Simulation summary

Zr3SiO8 in I-42m by r²SCAN+rVV10 => bulk modulus 233 GPa
AsS in P212121 by r²SCAN+rVV10 => bulk modulus 9 GPa; vs measured: AsS (P21/c): bulk modulus = 8.1 GPa (energy-dispersive X-ray diffraction)
potassium indium telluride K3In2Te4 in Pnnm by r²SCAN+rVV10 => bulk modulus 19 GPa
sodium lanthanum thallium sulfide NaLa2TlS4 in P2/m by PET-OMat-S (machine-learned potential) => bulk modulus 39 GPa
Ce-Rh compound CeRh3 in Pm-3m by DFT (r2SCAN) => bulk modulus 186 GPa
indium gallium aluminum antimonide In3GaAl2Sb6 in Pmm2 by DFT (r2SCAN) => bulk modulus 49 GPa
Ba-Sr-Zn compound BaSr3Zn2 in C2/m by DFT (r2SCAN) => bulk modulus 13 GPa
yttrium scandium tin carbide Y3ScSn2C in Immm by DFT (r2SCAN) => bulk modulus 76 GPa
PdIn2F6 in Fm-3m by DFT (LDA) => bulk modulus 31 GPa
BaZrO3 in I4/mcm by DFT (r2SCAN) => bulk modulus 160 GPa
Cu-Co-Al compound Cu2CoAl4 in P4/mmm by hybrid DFT (HSE06) => bulk modulus 128 GPa
Mg-Ni-Zn compound MgNi4Zn3 in P4/mmm by DFT (r2SCAN) => bulk modulus 147 GPa
V4GaC2P in P-6m2 by DFT (r2SCAN) => bulk modulus 205 GPa
strontium vanadium oxide Sr2VO4 in I4/mmm by r²SCAN+U => bulk modulus 135 GPa
FeAl2O4 in Fd-3m by BEEF-vdW => bulk modulus 184 GPa; vs measured: bulk modulus = 211 GPa
sodium magnesium tantalum oxide Na3MgTaO5 in P-1 by r²SCAN+rVV10 => bulk modulus 106 GPa
Y8BTe4Se3 in R-3m by r²SCAN+rVV10 => bulk modulus 74 GPa
Sc6PTe3S2 in C2/m by DFT (r2SCAN) => bulk modulus 83 GPa
silver zinc tungsten oxide AgZn2WO6 in P1 by DFT (r2SCAN) => bulk modulus 96 GPa
calcium iron copper arsenide Ca3Fe2Cu2As4 in P2/c by DFT (r2SCAN) => bulk modulus 71 GPa
Sr2LaRh in P4/nmm by DFT (r2SCAN) => bulk modulus 22 GPa
trigonal Cr5S6 by DFT (r2SCAN) => bulk modulus 82 GPa
CrNi8 in I4/mmm by PET-OMat-S (machine-learned potential) => bulk modulus 195 GPa
nickel niobium oxide Ni4Nb2O9 in Pnna by r²SCAN+U => bulk modulus 185 GPa
mercury indium telluride Hg4In5Te in C2/m by DFT (r2SCAN) => bulk modulus 34 GPa
Ni-Ir-Cu compound Ni6IrCu in P4/mmm by DFT (r2SCAN) => bulk modulus 221 GPa
titanium manganese phosphide Ti2Mn12P7 in P-6 by DFT (r2SCAN) => bulk modulus 122 GPa
SnGe3Te4 in R3m by r²SCAN+rVV10 => bulk modulus 34 GPa; vs measured: SnGe3Te4 (alloy, R3m): bulk modulus = 34 GPa (resonant ultrasound spectroscopy at room temperature)
La-Mg-Au-In compound La3Mg3Au2In in P-62m by DFT (r2SCAN) => bulk modulus 55 GPa
LaPN2 in C2/c by DFT (r2SCAN) => bulk modulus 84 GPa
Rh-Bi compound RhBi3 in Im-3 by DFT (r2SCAN) => bulk modulus 78 GPa
magnesium indium fluoride MgInF3 in Pm-3m by DFT (r2SCAN) => bulk modulus 78 GPa